| crystal | symmetry | system | functional | remark | result | experiment |
|---|---|---|---|---|---|---|
| rhombohedral MgCd2ZnTe4 | R3m | - | r²SCAN | - | calculated band gap Eg 1.34 eV | - |
| Na2CaUCl8 | P2/m | - | r2SCAN+U | - | local magnetic moment on U 1.88 μ_B | - |
| Ccce AuSn4(001) on R-3m Sb2Te3(0001) | - | - | r2SCAN+rVV10 | this method failed a lab check: work of separation | interfacial work of separation 0.394 J m⁻² | - |
| tetragonal Y4NiIn3 | P4/mmm | - | r²SCAN | - | E_form -0.54 eV atom⁻¹ | - |
| orthorhombic NdCoSi2 | Cmcm | - | r²SCAN | - | G-modulus 67.0 GPa; Young's modulus E 171 GPa; Poisson's ratio σ 0.27; crystal density 6.29 g/cc; incompressibility K 125 GPa; universal anisotropy index (5G_V/GR + KV/KR − 6) 0.17 | - |
| BaSr3Si2 | Pmc21 | holes | r2SCAN+SOC | The undoped crystal's own electrons and holes change the coefficient by 10 μV/K or more up to 10¹⁹ per cm³ at 600 K and up to 10²⁰ at 900 K, and the second set's often at heavier doping and lower temperature too. Those values, of which some even have their sign reversed, hang on the gap, and on giving electrons and holes the same relaxation time. r2SCAN usually makes a gap too narrow. HSE06 gives these bands a gap of 0.56 eV | Seebeck coefficient S at T = 900 K and doping concentration 1e+18 cm⁻³ -116 uV/K; Seebeck coefficient S at T = 900 K and doping concentration 1e+20 cm⁻³ 228 uV/K; Seebeck coefficient S at T = 900 K and doping concentration 1e+21 cm⁻³ 109 uV/K | - |
| C14 zirconium dialuminide | - | - | B3LYP | - | E_form -0.60 eV atom⁻¹ | formation enthalpy = -169 kJ/mol (at 298 K, by solution calorimetry) |
| monoclinic Ba(ClO3)2·H2O | C2/c | H monovacancy (V_H) | r2SCAN with HSE06 band edges | - | no. of unpaired e⁻ (charge +1) 0.00; no. of unpaired e⁻ (charge 0) 1; no. of unpaired e⁻ (charge -1) 0.00 | - |
| tetragonal Ti3NbGa2 | P4/mmm | - | r²SCAN | - | calculated band gap Eg 0.00 eV | - |
| Mn5Fe | C2/m | - | r²SCAN | - | slope of ln(magnetic moment) vs. ln(volume) 0.77; incompressibility K 89.7 GPa | - |
| tetragonal Hf4RuRh3 | P4/mmm | - | r²SCAN | - | DOS(EF) 0.78 per eV per atom | - |
| rhombohedral Sc4CoRhCu2 | R-3m | - | r²SCAN | - | copper 3d occupation number per atom 9.7; occupied Cu 3d band center relative to the Fermi level -3.40 eV | - |